{"compound": "Ba3Au8Zn3", "space_group": "C2/m", "method": "r2SCAN meta-GGA", "electrons per atom (filled shells, Ba 5p)": 6.0, "band centre from the Fermi level (filled shells, Ba 5p) [eV]": -13.72, "electrons per atom (filled shells, Au 5d)": 9.8, "band centre from the Fermi level (filled shells, Au 5d) [eV]": -4.53, "electrons per atom (filled shells, Zn 3d)": 10, "band centre from the Fermi level (filled shells, Zn 3d) [eV]": -7.50}
{"compound": "R-3 La4Ti3O12 (10-14) with a Pm-3m KMgF3 (100) overlayer", "method": "r2SCAN+rVV10", "work of separation [J/m²]": 0.894, "shortest distance across [Å]": 1.97, "interface dipole [eV]": -0.187}
{"compound": "Ti5Rh6Al", "space_group": "Immm, #71", "method": "r2SCAN meta-GGA", "field gradient Vzz (Al) [×10²¹ V/m²]": -0.51, "field gradient's asymmetry (Al)": 0.36, "quadrupole coupling size (Al) [MHz]": 1.81, "highest NQR line (Al) [MHz]": 0.529}
{"compound": "Ce3AlTiS7", "space_group": "P63, #173", "method": "r2SCAN meta-GGA", "formation energy [eV per atom]": -2.07}
{"compound": "Ce3YN4", "space_group": "Cmmm", "method": "r2SCAN meta-GGA", "mean Bader charge (Ce) [e]": 1.77, "mean Bader charge (Y) [e]": 1.91, "mean Bader charge (N) [e]": -1.81}
{"compound": "zinc blende aluminum arsenide", "method": "r2SCAN meta-GGA", "lattice thermal conductivity in its best direction at 300 K by the Boltzmann equation in r2SCAN [W/(m K)]": 102.14}
{"compound": "Li3Sb", "space_group": "Fm-3m", "method": "optPBE-vdW", "lowest optical phonon at the zone centre (negative if imaginary) [cm⁻¹]": 163.2}
{"compound": "beryllium ferrite", "space_group": "Pnma, #62", "method": "PBE+U", "lattice constant a [Å]": 9.998, "lattice constant b [Å]": 5.835, "lattice constant c [Å]": 4.652}
{"compound": "MnGa2Se4", "space_group": "I-4", "system": "-1.2% biaxial strain in the (001) plane", "method": "B3LYP", "lowest optical phonon at the zone centre (negative if imaginary) [cm⁻¹]": 76.72}
{"compound": "CsRbK2ZnSb2", "space_group": "R3m", "system": "on the lattice of CsRbK2ZnAs2", "method": "r2SCAN meta-GGA", "remark": "without LO-TO splitting", "highest zone-center phonon frequency [cm⁻¹]": 326}
{"compound": "MnPd4Au", "space_group": "C2/m, #12", "method": "r2SCAN+SOC", "magnetic anisotropy constant [MJ/m³]": 0.023, "magnetic anisotropy energy [meV per magnetic atom]": 0.013}
{"compound": "Na2ZnGe2S6", "space_group": "Cc, #9", "system": "at the r²SCAN equilibrium geometry", "method": "HLE17", "theoretical band gap [eV]": 2.81, "expt.": "band gap 3.25 eV"}
{"compound": "CsHoZnSe3", "space_group": "Cmcm, #63", "method": "r2SCAN+rVV10", "remark": "without LO-TO splitting", "highest zone-center phonon frequency [cm⁻¹]": 236}
{"compound": "Sn5S3Te2", "space_group": "C2/m, #12", "system": "constrained to the Pb5S3Te2 lattice", "method": "HSE06 hybrid DFT", "theoretical smallest direct gap [eV]": 0.383}
{"compound": "rock salt silver bromide", "method": "BLYP", "volume [Å³ per atom]": 27.1, "expt.": "volume 24.07 Å³/atom (diffraction)"}
{"compound": "Ti2S2SeTe", "space_group": "P3m1, #156", "method": "optB88-vdW", "formation energy [eV per atom]": -1.27}
{"compound": "Ba3CaGe2O8", "space_group": "P-3m1, #164", "system": "p-type conduction", "method": "HSE06+SOC", "remark": "The holes are so heavy that they may hop rather than move in bands, which the calculation assumes", "Seebeck coefficient at 600 K (doping 1e+18 per cm³) [μV/K]": 851, "Seebeck coefficient at 600 K (doping 1e+19 per cm³) [μV/K]": 653, "Seebeck coefficient at 600 K (doping 1e+20 per cm³) [μV/K]": 455, "Seebeck coefficient at 600 K (doping 1e+21 per cm³) [μV/K]": 261}
{"compound": "W2CoB2", "space_group": "Immm", "method": "DFT (PBEsol)", "bulk modulus [GPa]": 359}
{"compound": "YScGa2", "space_group": "Amm2, #38", "method": "r2SCAN meta-GGA", "volume [Å³ per atom]": 22.0}
{"compound": "Mg2SiO4", "space_group": "Cmc21", "system": "interstitial O", "method": "r2SCAN with HSE06 band edges", "zero phonon line (hole capture at charge -2) [eV]": 3.87, "classical barrier to nonradiative capture (hole capture at charge -2) [eV]": 0.15}
{"compound": "ScPbIO6", "space_group": "P312", "method": "r2SCAN+rVV10", "hole mass (harmonic mean over directions) [m_e]": 0.675}
{"compound": "Sc3Hf3FeBi2", "space_group": "P-62m, #189", "method": "r2SCAN meta-GGA", "nearest neighbours (Hf–Fe) [Å]": 2.63, "nearest neighbours (Sc–Fe) [Å]": 3.00, "nearest neighbours (Hf–Bi) [Å]": 3.08}
{"compound": "Mg2PtAu6", "space_group": "C2/m, #12", "method": "r2SCAN meta-GGA", "elastic constant (C46) [GPa]": 2.4}
{"compound": "baddeleyite-type scandium oxyfluoride(001)", "system": "O-terminated, with F beneath", "method": "r2SCAN meta-GGA", "surface energy [J/m²]": 1.42}
{"compound": "RhPtSn", "space_group": "P63/mmc, #194", "method": "r2SCAN meta-GGA", "interband ε2 (3 eV)": 11, "interband ε2 (5 eV)": 9.1}
{"compound": "Au8Zn", "space_group": "I4/mmm, #139", "method": "r2SCAN meta-GGA", "states at the Fermi level [per eV per atom]": 0.31}
{"compound": "indium niobate", "space_group": "Pnc2, #30", "system": "(001) biaxial strain, ε = +1.2%", "method": "HSE06 hybrid DFT", "theoretical band gap [eV]": 4.75}
{"compound": "BiCrSnO6", "space_group": "P42nm, #102", "system": "119Sn Mössbauer effect", "method": "r2SCAN meta-GGA", "isomer shift against CaSnO3 or SnO2 (Sn) [mm/s]": 0.10, "quadrupole splitting (Sn) [mm/s]": 0.50, "field gradient Vzz (Sn) [×10²¹ V/m²]": -5.27, "field gradient's asymmetry (Sn)": 0.94}
{"compound": "Nb5Ag", "space_group": "P4/mmm, #123", "system": "constrained to the Nb5Cu lattice", "method": "DFT (PBEsol)", "lowest optical phonon at the zone centre (negative if imaginary) [cm⁻¹]": 79.83}
{"compound": "AgH2OCl", "space_group": "Pmma, #51", "system": "(001) biaxial strain, ε = -2%", "method": "DFT-LDA", "mean electron effective mass [electron masses]": 0.35}
{"compound": "La2IrAgIn", "space_group": "P21/m", "method": "r2SCAN meta-GGA", "mean Bader basin volume (La) [Å³]": 24.5, "mean Bader basin volume (Ir) [Å³]": 26.7, "mean Bader basin volume (Ag) [Å³]": 30.9, "mean Bader basin volume (In) [Å³]": 25.5}
{"compound": "CeHf3O8", "space_group": "P-1, #2", "system": "small electron polaron", "method": "r2SCAN meta-GGA", "trapping energy [eV]": 0.67, "level below conduction band [eV]": 1.31, "distortion energy [eV]": 0.64, "hopping barrier [eV]": 0.21}